First-principles data

| Formula | Symmetry | Case | experiment | Functional | Remark | Result |
|---|---|---|---|---|---|---|
| trigonal VReS3Se | P3m1, trigonal | with the lattice vectors of WReS3Se | - | r²SCAN+D3(BJ)+SOC | doubtful: the cells may be in different spin or electronic states, so their differences needn't come from the stated change | density of states within about 0.2 eV of the Fermi level 0.502 states/eV per atom |
| trigonal TiRuPt2Si5 | P3m1, trigonal | - | - | MS2 | - | density of states within about 0.2 eV of the Fermi level 0.347 states/eV per atom |
| monoclinic Y2Fe2CSi2 | C2/m, monoclinic | at 1.5 gigapascals | - | optB88-vdW | - | density of states within about 0.2 eV of the Fermi level 0.472 states/eV per atom |
| hexagonal Sc3NiGa3Si2 | P-62m, hexagonal | - | - | LAK | - | density of states within about 0.2 eV of the Fermi level 0.415 states/eV per atom |
| hexagonal BaAuP | P-6m2, hexagonal | uniaxial strain ∥ [0001]: +1.5% | - | HLE17 | - | density of states within about 0.2 eV of the Fermi level 0.038 states/eV per atom |
| Pt8NiPd | P4/m | -0.8% biaxial strain in the (001) plane | - | GGA-PBEsol | - | density of states within about 0.2 eV of the Fermi level 1.682 states/eV per atom; spin polarisation near the Fermi level -14.33 %; largest spin moment on one atom 0.622 μB; energy relative to the unstrained cell 1.555 meV/atom; mean in-plane stress, positive in tension -2.264 GPa |
| tetragonal PdNi2Ga | P4/mmm, tetragonal | - | - | GGA-PBEsol | - | density of states within about 0.2 eV of the Fermi level 0.910 states/eV per atom; mean Fermi velocity 2.563 10⁵ m/s; spin polarisation near the Fermi level -41.59 %; largest spin moment on one atom 0.342 μB |
| NbS2 | - | sheet | - | WC | - | density of states within about 0.2 eV of the Fermi level 0.624 states/eV per atom |
| NiPt | R-3m | - | Ni0.5Pt0.5 (alloy, Fm-3m): ordered moment = 0.28 μB (for Ni, magnetic diffuse neutron scattering) | HLE17 | - | density of states within about 0.2 eV of the Fermi level 0.801 states/eV per atom; mean Fermi velocity 4.536 10⁵ m/s; spin polarisation near the Fermi level -60.91 %; largest spin moment on one atom 0.837 μB |
| tetragonal Pb2IrO4 | I4/mmm, tetragonal | - | - | r²SCAN | - | density of states within about 0.2 eV of the Fermi level 0.503 states/eV per atom |
| orthorhombic RuMoCN | Amm2, orthorhombic | - | - | BEEF-vdW | doubtful: the average over energy may be far from the value at the Fermi level itself, and can even change the other way | density of states within about 0.2 eV of the Fermi level 0.490 states/eV per atom |
| purple plague (AuAl2) | - | biaxially strained by +2% in the (111) plane, cell otherwise fixed | - | HSEsol | - | density of states within about 0.2 eV of the Fermi level 0.266 states/eV per atom; mean Fermi velocity 12.53 10⁵ m/s |
| tetragonal LaCo2B2 | I4/mmm, tetragonal | - | - | DFT-LDA | - | density of states within about 0.2 eV of the Fermi level 0.422 states/eV per atom |
| LuTi2InC | P4/mmm | on the lattice of ScTi2InC | - | HSE | - | density of states within about 0.2 eV of the Fermi level 0.454 states/eV per atom |
| rhombohedral Ti3MnS6 | R-3, rhombohedral | - | - | WC | - | density of states within about 0.2 eV of the Fermi level 0.433 states/eV per atom; spin polarisation near the Fermi level -22.53 %; largest spin moment on one atom 2.754 μB |
| orthorhombic HfVCN | Pmn21, orthorhombic | - | - | HSE | - | density of states within about 0.2 eV of the Fermi level 0.130 states/eV per atom |